First-principles data

| Crystal | Space group | System | Functional | V/N [A^3/atom] | measured |
|---|---|---|---|---|---|
| calcium vanadium chromium boride (CaVCrB6) | Imm2 | +1.6% biaxial strain parallel to (001) | PET-OMAD-S (machine-learned potential) | 9.5 | - |
| platinum telluride (PtTe2) | Pnnm | - | hybrid DFT (HSE06) | 25.6 | PtTe2 (P-3m1): volume 24.43 Å³/atom (diffraction) |